Calculated properties

- ZrCrFe [C2/m, No. 12]: DFT-r2SCAN atomic volume 15.6 Å³/atom
- LaCuPCl [R-3m]: r2SCAN+rVV10 atomic volume 22.7 Å³/atom
- Bi2(SeO4)(TeO3)2 [C2/c, No. 15]: DFT-r2SCAN atomic volume 15.6 Å³/atom [experiment: volume 14.83 Å³/atom (173 K, diffraction)]
- Li2YbTa2O7 [I4/mmm]: DFT-r2SCAN atomic volume 11.7 Å³/atom
- ZrTi2Te [Cmcm, No. 63]: DFT-r2SCAN atomic volume 19.9 Å³/atom
- EuFCl [P4/nmm, No. 129]: DFT-r2SCAN atomic volume 19.4 Å³/atom
- RhB [P63/mmc]: DFT-r2SCAN atomic volume 10.1 Å³/atom
- C29H23OP [Cc], at 2 GPa: rVV10 atomic volume 9.0 Å³/atom [experiment: C29H23OP (Cc) at ambient pressure: volume 10.57 Å³/atom (273 K, diffraction)]
- Cu7Ge [Pmn21, No. 31]: DFT-r2SCAN atomic volume 11.8 Å³/atom
- ordered MoS0.5SeTe0.5 [Pm, No. 6], +1% (001) biaxial strain: HSE06+D3 atomic volume 21.0 Å³/atom
- InSnS2 [P4/mmm, No. 123]: r2SCAN+rVV10 atomic volume 23.2 Å³/atom
- CaCoAl4As2 [R-3m, No. 166]: DFT-r2SCAN atomic volume 18.8 Å³/atom
- TiMoAs2 [Pmc21, No. 26]: DFT-r2SCAN atomic volume 16.7 Å³/atom
- MnFePtNi9 [P4mm, No. 99]: PET-OMat-S (machine-learned potential) atomic volume 11.5 Å³/atom
- NbNi4Al [C2/m, No. 12]: DFT-r2SCAN atomic volume 12.1 Å³/atom
- CdSnO3 [P21/m, No. 11]: DFT-r2SCAN atomic volume 15.0 Å³/atom
- Ca4LaO(BO3)3 [Cm]: vdW-DF2 atomic volume 13.6 Å³/atom [experiment: volume 13.01 Å³/atom (diffraction)]
- YbB6 [Pm-3m, No. 221]: revPBE+D3 atomic volume 9.7 Å³/atom
- 9R Li [R-3m, No. 166]: DFT (LDA) atomic volume 18.8 Å³/atom [experiment: volume 21.06 Å³/atom (20 K, diffraction)]
- MnCuFe2Pt2Ni6 [I4mm, No. 107]: MACE-MPA-0 (machine-learned potential) atomic volume 12.4 Å³/atom
- Fe3B [P42/n, No. 86]: DFT-r2SCAN atomic volume 9.9 Å³/atom
- Mg5Ta4O15 [P1]: DFT-r2SCAN atomic volume 11.1 Å³/atom
- Sr2PdBON [P4/nmm, No. 129]: r2SCAN+rVV10 atomic volume 15.6 Å³/atom
- BaAl2HfO6 [R-3, No. 148]: DFT-r2SCAN atomic volume 14.3 Å³/atom